{"compound": "Sr₂InIrO₆", "space_group": "#225", "method": "HSE", "theoretical direct band gap [eV]": 1.32}
{"compound": "Ba(N₃)Cl", "space_group": "#11", "method": "HSE", "theoretical direct band gap [eV]": 5.54}
{"compound": "Rb₂AgAsCl₆", "space_group": "#225", "method": "r2SCAN+rVV10", "theoretical direct band gap [eV]": 2.56}
{"compound": "RbNa2TlI4", "space_group": "P2/m", "method": "r2SCAN+rVV10", "theoretical direct band gap [eV]": 3.71, "theoretical band gap including spin-orbit coupling [eV]": 3.10}
{"compound": "KNa3RuO5", "space_group": "C2/m", "method": "HSE", "theoretical direct band gap [eV]": 2.67}
{"compound": "Cs3NaU3S8", "space_group": "R-3m", "method": "HSE", "theoretical direct band gap [eV]": 2.37}
{"compound": "BaLaNpO6", "space_group": "P-31c", "method": "HSE", "theoretical direct band gap [eV]": 3.17, "theoretical band gap including spin-orbit coupling [eV]": 2.81, "theoretical smallest direct gap including spin–orbit coupling (SOC) [eV]": 2.83}
{"compound": "sodium hexatitanate", "space_group": "#12", "method": "rVV10", "theoretical direct band gap [eV]": 2.94, "experimental value": "band gap 3.5 eV (powder)"}
{"compound": "double perovskite strontium yttrium tantalate", "method": "HSE", "theoretical direct band gap [eV]": 5.53, "experimental value": "band gap 4.7 eV (powder, diffuse reflectance)"}
{"compound": "NaLaTi2O6", "space_group": "Pmn21", "method": "HSE", "theoretical direct band gap [eV]": 3.74, "theoretical band gap including spin-orbit coupling [eV]": 3.67}
{"compound": "Eu₃Sb₄S₉", "space_group": "#62", "method": "HSE06+D3", "theoretical direct band gap [eV]": 0.72}
{"compound": "Rb₃Bi₃SnS₈", "space_group": "#166", "method": "r2SCAN+rVV10", "theoretical direct band gap [eV]": 1.93, "theoretical band gap including spin-orbit coupling [eV]": 1.31}
{"compound": "4H-aluminum nitride", "method": "GW (G0W0@r2SCAN)", "theoretical direct band gap [eV]": 6.32, "QP renormalization factor Z_VBM": 0.80, "quasiparticle renormalization factor Z at the CBM": 0.84, "experimental value": "AlN (4H, P63mc): band gap 5.9 eV (film, 298 K, approximate value, epitaxial layer on 4H-SiC, reflectance spectra)"}
{"compound": "AlMoO3(PO4)", "space_group": "P21/c", "method": "r2SCAN+rVV10", "theoretical direct band gap [eV]": 3.68}
{"compound": "Cs2SrZnCl6", "space_group": "Fm-3m", "method": "HSE", "theoretical direct band gap [eV]": 5.86, "theoretical band gap including spin-orbit coupling [eV]": 5.84}
{"compound": "C14H15ClN2O2S", "space_group": "P-1", "method": "HSE", "theoretical direct band gap [eV]": 3.86, "theoretical band gap including spin-orbit coupling [eV]": 3.78}